DFT results

With rSCAN, we obtain for tetragonal molybdenum monoboride a theoretical E_gap of 0.00 eV. As measured, it has a band gap of 0 eV (α, metallic, no gap).
Calculations on K4NaPa3S8 (R-3m) with HSE06 yield a theoretical E_gap of 0.00 eV.
Calculations on Li2AmF6 (P-31m) with HSE06 yield a theoretical E_gap of 3.30 eV.
With HSE06, we obtain for AgCuIn2Te4 (I-42m) ((001) plane strained biaxially by -1%) a theoretical E_gap of 0.74 eV.
Calculations on CrNb3Se6 (P1) with HSE06 yield a theoretical E_gap of 0.41 eV.
Calculations on K2RuO2Cl4 (I4/mmm) with HLE17 yield a theoretical E_gap of 1.67 eV.
With HSE06, we obtain for Cd2Hg2Te5Zn (Cm) a theoretical E_gap of 0.95 eV.
With HSE06, we obtain for Fe2S3 (iron(III) sulfide) (R-3c) (remark: doubtful) a theoretical E_gap of 0.66 eV.
Calculations on Pa2PuS3 (C2/m) with HSE06 yield a theoretical E_gap of 0.00 eV.
With PBEsol+DMFT, we obtain for IKNiO6 (P312) (-1.2% [0001] uniaxial strain) a theoretical E_gap of 1.79 eV.
With HSE06, we obtain for V4CoSe8 (C2/m) a theoretical E_gap of 0.00 eV.
With HSE06, we obtain for a random substitutional alloy of SrxCa1−xWO4 (x = 0.9) (I4_1/a) a theoretical E_gap of 6.03 eV.
Calculations on Br8Li2PbPu (P-1) with r2SCAN+U yield a theoretical E_gap of 0.80 eV.
With M06-2X, we obtain for ScOCl (scandium oxychloride) (Pmmn) a theoretical E_gap of 8.90 eV.
With LDA, we obtain for Au2BaTe2 (I4/mmm) a theoretical E_gap of 0.00 eV.
Calculations on As3BaRb (C2/m) with HSE06 yield a theoretical E_gap of 0.97 eV.
Calculations on Cu10Ni5Ti (Cmmm) with PBEsol yield a theoretical E_gap of 0.00 eV.
Calculations on CsKPtBi2 (Pmma) with HSE06 yield a theoretical E_gap of 0.45 eV.
Calculations on CdHgS2 (I-42d) with PBEsol yield a theoretical E_gap of 0.21 eV.
With HSE06, we obtain for Cs3Mg2Pb2Rb (Pm) a theoretical E_gap of 0.32 eV.
Calculations on Ga3N5Ra3 (C2/c) with HSE06 yield a theoretical E_gap of 1.88 eV.
With HSE06, we obtain for CdCo2F6 (P-31m) a theoretical E_gap of 3.99 eV.
Calculations on the (001) face of AsNaS2 (C2/c) (13.7 Å thick layer) with HSE03 yield a theoretical E_gap of 1.68 eV. When bulk AsNaS2 (P21/c) is measured, the band gap is 2.23 eV.
Calculations on wolframite-type manganese molybdate (P2/c) ((001) plane strained biaxially by -2.25%) with LC-ωPBE yield a theoretical E_gap of 6.12 eV.